r²SCAN gives Tl₂CuCdScTe₄ (P3m1) (temperature: 300) a lattice thermal conductivity along c at 300 K by the Boltzmann equation in r2SCAN of 0.25 W/(m K).

r²SCAN gives Be3GeAs2Te2 (P-4m2) (temperature: 300) a lattice thermal conductivity along c at 300 K by the Boltzmann equation in r2SCAN of 22.78 W/(m K) and a rise in the lattice thermal conductivity in r2SCAN at 300 K with one isotope of each element of 28.1 %.

r2SCAN+rVV10 predicts that PtGeS (Pca21) (temperature: 300, grain: 20) has a lattice thermal conductivity along c at 300 K by the Boltzmann equation in r2SCAN of 29.07 W/(m K).

r²SCAN gives delafossite copper gallium oxide (R-3m) (temperature: 300) a lattice thermal conductivity along c at 300 K by the Boltzmann equation in r2SCAN of 42.83 W/(m K).

r²SCAN gives beryllium silicate (I-4) (temperature: 300) a lattice thermal conductivity along c at 300 K by the Boltzmann equation in r2SCAN of 77.30 W/(m K).

r2SCAN+rVV10 gives rutile germanium dioxide (P4₂/mnm) (temperature: 300) a lattice thermal conductivity along c at 300 K by the Boltzmann equation in r2SCAN of 65.02 W/(m K). In experiments on GeO2 (P42/mnm), the thermal conductivity is 52.9 W/(m K) (film, 1100 nm, along c, 300 K, time-domain thermoreflectance).

r2SCAN+rVV10 gives IrGeAs (Pmn2₁) (temperature: 300) a lattice thermal conductivity along c at 300 K by the Boltzmann equation in r2SCAN of 24.05 W/(m K).

r²SCAN gives defect chalcopyrite zinc gallium telluride (temperature: 300) a lattice thermal conductivity along c at 300 K by the Boltzmann equation in r2SCAN of 6.19 W/(m K).